Within r2SCAN meta-GGA, Ho$_2$TcIn (Fm$\bar{3}$m) is found to have a volumetric mass density of 10.00 g/cc, an energy above the convex hull of competing phases of 178 meV atom⁻¹ and an electronic density of states at the Fermi level N(E$_F$) of 0.45 per eV per atom.

Within PET-OMAD-S (machine-learned potential), Cu (Fm$\bar{3}$m) (1.5 GPa) is found to have an average volume per atom of 11.2 A^3/atom. In experiments on Cu (Fm-3m) at ambient pressure, the volume is 11.83 Å³/atom (diffraction).

AgAuF$_2$ (I$\bar{4}$2d) was studied in r2SCAN meta-GGA, where its average volume per atom equals 14.8 A^3/atom.

B19 MoPt was studied in DFT (PBEsol), where its unit-cell parameter a equals 4.454 Å, its lattice constant b equals 2.718 Å, its cell length c equals 4.914 Å, its volumetric mass density equals 16.24 g/cc and its mean nearest-neighbour distance equals 2.718 Å. As measured, MoPt (Pmma) has a = 4.475, b = 2.729, c = 4.914 Å (on the paper's own axes). As measured, MoPt (phase not stated) has a density of 15.7 g/cm³ (approximate).

Within r2SCAN meta-GGA, RaTaO$_3$ (Pm$\bar{3}$m) is found to have a total magnetic moment per atom of 0.00 μ_B/atom.

Rb2CaSnPo4 (I-42m) was studied in r2SCAN+rVV10, where its total magnetic moment per atom equals 0.00 μ_B/atom.

CdMgSSe (P3m1) was studied in DFT (PBEsol), where its bulk elastic modulus equals 54 GPa.

Within r2SCAN, against HSE06's band edges, a H interstitial (H$_{\mathrm{i}}$) in CuScSe$_2$ (P3m1) is found to have a donor level below the CBM of 0.87 eV, an interstitial hydrogen acceptor energy E$_A$ − E$_V$ of 0.70 eV and a depth of the defect's deepest level from the nearer band edge of 0.70 eV.

Within r2SCAN meta-GGA, Li7MgMoO6F3 (P312) is found to have an elastic shear modulus of 64 GPa and a tensile modulus of 157 GPa.

RbNaCu$_6$S$_4$ (Cmcm) was studied in r2SCAN meta-GGA, where its total magnetic moment per atom equals 0.00 μ_B/atom.

rocksalt SrTe (Fm$\bar{3}$m) was studied in PBE0, where its calculated minimum direct band gap equals 3.991 eV. In experiments on SrTe (Fm-3m), the smallest direct gap is 3.6 eV (optical spectroscopy).

Within RPBE, V$_3$GeN (130) (Cmcm) is found to have a RPBE adsorption energy of N of -0.89 eV.

Within PBEsol on HSE06 bands + spin-orbit coupling, wurtzite AlN (biaxially strained by +1% in the (10$\bar{1}$0) plane) is found to have a μ$_n$ (directional avg., T = 300 K) of 882.9 cm²/(V s), an electron mobility (strain-plane average, 300 K) of 834.5 cm²/(V s), an out-of-plane electron mobility at room temperature under in-plane strain of 979.8 cm²/(V s), a hole mobility μ$_h$ at room temperature (averaged over directions) of 62.20 cm²/(V s), a μ$_p$ (∥ strained plane, avg., 300 K) of 82.28 cm²/(V s) and a μ$_p$ normal to the strained plane at room temperature of 22.05 cm²/(V s). Experimentally, unstrained AlN (P63mc) has an electron mobility of 426 cm²/(V s). Experimentally, unstrained AlN (wurtzite, P63mc) has a hole mobility of 14 cm²/(V s) (highest value).

Within DFT-LDA, α-GeTe is found to have a directionally averaged hole effective mass (harmonic mean) of 0.130 m₀. When GeTe (R3m) is measured, the hole mass is 0.3 m_e (2e+20 carriers per cm³, density-of-states).

TlHg$_5$Cl$_{11}$ (C2/m) was studied in DFT (PBE), where its calculated min. direct gap equals 3.12 eV.

Within GW (G₀W₀@PBE), antifluorite Na$_2$Te is found to have a calculated energy band gap of 3.56 eV.

Within r2SCAN meta-GGA, CsRuPt3P2 (P4/nmm) is found to have an E$_f$ of -0.55 eV atom⁻¹.

Pb$_3$Te$_2$Se (Imm2) was studied in r2SCAN+rVV10, where its volumetric mass density equals 8.09 g/cc, its energy above the convex hull of competing phases equals 21 meV atom⁻¹ and its crystal binding energy relative to isolated atoms equals 3.37 eV atom⁻¹.

Within r2SCAN meta-GGA, PuB6 (Pm-3m) is found to have a maximum on-site magnetic moment of 5.10 Bohr magnetons, a net magnetization of 0.00 T, an abs((N_↑ − N_↓)/(N_↑ + N_↓)) at E$_F$ of 0.0 % and a ferromagnetic stabilization energy relative to the lowest competing magnetic order of -92 meV per magnetic atom.

Within DFT (PBEsol), AlB2-type ZrB$_2$ is found to have a Debye temperature (elastic) of 944.9 K. Measurements on it find a Debye temperature of 585 K.

Pt$_3$Si (I4/mcm) was studied in r2SCAN meta-GGA, where its total magnetic moment per atom equals 0.00 μ_B/atom.

Within HSE06 hybrid DFT, CsAgBr2 (P4/nmm) is found to have a total magnetic moment per atom of 0.00 μ_B/atom.

double perovskite La$_2$CoRuO$_6$ was studied in r2SCAN+U, where its volumetric mass density equals 7.08 g/cc and its energy above the convex hull of competing phases equals -26 meV atom⁻¹.

Ca2MnO3 (C2/m) was studied in r2SCAN+U, where its volumetric mass density equals 3.96 g/cc and its energy above the convex hull of competing phases equals 23 meV atom⁻¹.